[WC] LiSe [P63/mmc, hexagonal] (remark: doubtful: the gap is so narrow that the bands may be crossed or inverted): computed minimum direct band gap = 0.149 eV
[DFT-r2SCAN] TeO3 [R-3c, rhombohedral], uniaxially strained by -2.4% along [0001], zero transverse strain: computed minimum direct band gap = 2.264 eV
[HSE03] InCuHfSe3 [Cmcm, orthorhombic]: computed minimum direct band gap = 0.581 eV
[DD-r²SCANH] SrIn2O4 [Pnma, orthorhombic]: computed minimum direct band gap = 4.563 eV; vs measured: band gap = 3.67 eV (orthorhombic, powder, diffuse reflectance)